Calculations on MnAl5 (space group P-62m) (+0.5% biaxial strain in the (0001) plane) with PBEsol+DMFT yield an electronic heat capacity coefficient γ of 6.654 mJ/(mol K²).

Calculations on tetragonal MoGe2 (-2.4% biaxial strain in the (100) plane) with PBEsol+DMFT yield an electronic heat capacity coefficient γ of 1.134 mJ/(mol K²).

With PBEsol+DMFT, we obtain for ScIrCoAl (space group F-43m) an electronic heat capacity coefficient γ of 1.368 mJ/(mol K²).

Calculations on a (110)-oriented surface of IrCoCuAl (space group F-43m) (6.2 Å film) with PBEsol+DMFT yield an electronic heat capacity coefficient γ of 27.240 mJ/(mol K²).

Calculations on Sr2TiMoO6 (space group P4/mmm) with PBEsol+DMFT yield an electronic heat capacity coefficient γ of 16.90 mJ/(mol K²).

Calculations on PtCo3B2 (space group Fmm2) with PBEsol+DMFT yield an electronic heat capacity coefficient γ of 43.518 mJ/(mol K²).

With PBEsol+DMFT, we obtain for NbGe7C8 (space group P3m1) an electronic heat capacity coefficient γ of 8.98 mJ/(mol K²).

Calculations on PtPdAgGa (space group P4mm) (on the lattice of PtPdAgAl) with PBEsol+DMFT yield an electronic heat capacity coefficient γ of 2.504 mJ/(mol K²).

Calculations on PtNi5 (space group P-6m2) (+1.5% biaxial strain in the (0001) plane, other dimensions held) with PBEsol+DMFT yield an electronic heat capacity coefficient γ of 159.48 mJ/(mol K²).

Calculations on YRu2P2 (space group I4/mmm) (+1.12% shear strain between [100] and [001]) with PBEsol+DMFT yield an electronic heat capacity coefficient γ of 4.735 mJ/(mol K²).

Calculations on a (100)-oriented surface of SrCoNiP2 (space group I-4m2) (5.7 Å film) with PBEsol+DMFT yield an electronic heat capacity coefficient γ of 9.160 mJ/(mol K²).

With PBEsol+DMFT, we obtain for a film, in (0001) orientation, of CoNi2 (about 12 Å thick ({111} on the underlying cubic axes), with Cu for the outermost Ni) an electronic heat capacity coefficient γ of 52.77 mJ/(mol K²).

Calculations on a (101)-oriented surface of CoPt (space group P4/nmm) (10.0 Å film) with PBEsol+DMFT yield an electronic heat capacity coefficient γ of 55.62 mJ/(mol K²).

With PBEsol+DMFT, we obtain for HfMoZr4N6 (space group Pm) (-1.2% uniaxial strain along [001]) an electronic heat capacity coefficient γ of 9.41 mJ/(mol K²).

Calculations on Zr6FeZn5 (space group Immm) with PBEsol+DMFT yield an electronic heat capacity coefficient γ of 13.08 mJ/(mol K²).

With PBEsol+DMFT, we obtain for Co3Pt4Ni2 (space group C2/m) an electronic heat capacity coefficient γ of 188.37 mJ/(mol K²).

With PBEsol+DMFT, we obtain for CoAgCu3 (space group R3m) an electronic heat capacity coefficient γ of 55.50 mJ/(mol K²).

With PBEsol+DMFT, we obtain for Ti3Ag3Au (space group Cmmm) an electronic heat capacity coefficient γ of 23.198 mJ/(mol K²).

With PBEsol+DMFT, we obtain for a (001)-oriented surface of TiTa2W4 (space group C2/m) (7.1 Å film) an electronic heat capacity coefficient γ of 16.681 mJ/(mol K²).

With PBEsol+DMFT, we obtain for delafossite PdCoO2 (+0.5% uniaxial strain along [0001]) an electronic heat capacity coefficient γ of 1.468 mJ/(mol K²). In the lab, unstrained PdCoO2 (R-3m) shows a Sommerfeld coefficient of 1.28 mJ/(mol K²).

With PBEsol+DMFT, we obtain for Ti3Cu4 (space group I4/mmm) an electronic heat capacity coefficient γ of 16.030 mJ/(mol K²).

Calculations on L12 Ni3Ge with PBEsol+DMFT yield an electronic heat capacity coefficient γ of 7.860 mJ/(mol K²).

With PBEsol+DMFT, we obtain for Co4AlIn2Ge (space group Pmmm) (+1.5% biaxial strain in the (001) plane) an electronic heat capacity coefficient γ of 45.568 mJ/(mol K²).

With PBEsol+DMFT, we obtain for a (10-10)-oriented surface of Nb2RuAl3 (space group P63/mmc) (4.5 Å film) an electronic heat capacity coefficient γ of 8.286 mJ/(mol K²).